Calculated properties

Calculations on orthorhombic rhenium cobalt boride (ReCoB) [No. 62] with DFT-r2SCAN yield a formation energy per atom of -0.22 eV atom⁻¹.

With DFT-PBEsol, we obtain for cubic intermetallic YCu [No. 221] a formation energy per atom of -0.22 eV atom⁻¹. Measurements on YCu (Pm-3m) find a formation enthalpy of -0.2 eV/atom.

With r2SCAN+rVV10, we obtain for tetragonal uranium nickel antimonide (UNiSb2) [No. 129] a formation energy per atom of -0.52 eV atom⁻¹.

With r2SCAN+rVV10, we obtain for monoclinic barium mercury antimonide (Ba3Hg2Sb4) [No. 12] a formation energy per atom of -0.90 eV atom⁻¹.

Calculations on orthorhombic barium osmium iridium boride (Ba2Os2Ir2B) [No. 44] with DFT-r2SCAN yield a formation energy per atom of 0.11 eV atom⁻¹.

Calculations on trigonal Na2LiLaV2O8 [No. 164] with DFT-r2SCAN yield a formation energy per atom of -2.74 eV atom⁻¹.

Calculations on hexagonal lanthanum rhodium boride (LaRh3B2) [No. 191] (spin polarization neglected) with DFT-r2SCAN yield a formation energy per atom of -0.72 eV atom⁻¹.

Calculations on KAuPo [P63/mmc] with DFT-r2SCAN yield a formation energy per atom of -0.64 eV atom⁻¹.

With DFT-r2SCAN, we obtain for hexagonal lanthanum rhodium antimonide (LaRhSb) [No. 194] a formation energy per atom of -1.07 eV atom⁻¹.

Calculations on trigonal tin silicide (SnSi3) [No. 156] with DFT-r2SCAN yield a formation energy per atom of 0.16 eV atom⁻¹.

With DFT-PBEsol, we obtain for CdTiO2Se [P4/mmm] a formation energy per atom of -1.65 eV atom⁻¹.

With DFT-PBE, we obtain for rhombohedral palladium thallium indium selenide (Pd3TlInSe2) [No. 166] a formation energy per atom of -0.39 eV atom⁻¹.

Calculations on tetragonal silver iron oxide (AgFeO3) [No. 127] with DFT-r2SCAN yield a formation energy per atom of -0.79 eV atom⁻¹.

Calculations on HZO [No. 115] with DFT-HSE06 yield a formation energy per atom of -3.58 eV atom⁻¹.

With r2SCAN+rVV10, we obtain for orthorhombic La7Ge2As5 [No. 65] a formation energy per atom of -1.57 eV atom⁻¹.

With r2SCAN+rVV10, we obtain for hexagonal rubidium acetylide [No. 189] a formation energy per atom of 0.19 eV atom⁻¹.

With r2SCAN+rVV10, we obtain for SnBrF [P212121] a formation energy per atom of -1.60 eV atom⁻¹.

Calculations on orthorhombic rubidium platinum arsenide (Rb2PtAs2) [No. 63] with r2SCAN+rVV10 yield a formation energy per atom of -0.60 eV atom⁻¹.

Calculations on monoclinic YInSiO5 [No. 15] with DFT-r2SCAN yield a formation energy per atom of -2.98 eV atom⁻¹.

With r2SCAN+rVV10, we obtain for trigonal Li3CuBr3Cl [No. 156] a formation energy per atom of -1.45 eV atom⁻¹.

Calculations on triclinic AsHF6 [No. 1] with r2SCAN+D4 yield a formation energy per atom of -2.10 eV atom⁻¹.

With DFT-r2SCAN, we obtain for RbNaIn2O4 [P2/m] a formation energy per atom of -1.75 eV atom⁻¹.

Calculations on tetragonal PbZrSi2O8 [No. 119] with r2SCAN+rVV10 yield a formation energy per atom of -2.71 eV atom⁻¹.

Calculations on ZnHfN2 [R-3m] with r2SCAN+rVV10 yield a formation energy per atom of -1.11 eV atom⁻¹.

Calculations on hexagonal Li3Sb [P63/mmc] with DFT-PBE yield a formation energy per atom of -0.64 eV atom⁻¹.

Calculations on ScNiAl4 [Cmcm] with DFT-PBE yield a formation energy per atom of -0.50 eV atom⁻¹.

Calculations on orthorhombic lead carbonate [No. 59] with r2SCAN+rVV10 yield a formation energy per atom of -1.46 eV atom⁻¹. Experiment gives PbCO3 (orthorhombic, Pnma) a formation enthalpy of -699.1 kJ/mol (298 K).

Calculations on LiCoN [Pmma] with DFT-r2SCAN yield a formation energy per atom of -0.18 eV atom⁻¹.

Calculations on 15R-silicon carbide with DFT-PBEsol yield a formation energy per atom of -0.27 eV atom⁻¹. When it is measured, the formation enthalpy is -65.6 kJ/mol (15R, 298 K).

With r2SCAN+rVV10, we obtain for trigonal lithium yttrium sulfide (LiYS2) [No. 164] a formation energy per atom of -2.08 eV atom⁻¹.

Calculations on Pb2MgO5 [Cmcm] with DFT-HSE06 yield a formation energy per atom of -1.24 eV atom⁻¹.

With DFT-PBE, we obtain for trigonal Lu2IrH3I2 [No. 156] a formation energy per atom of -0.76 eV atom⁻¹.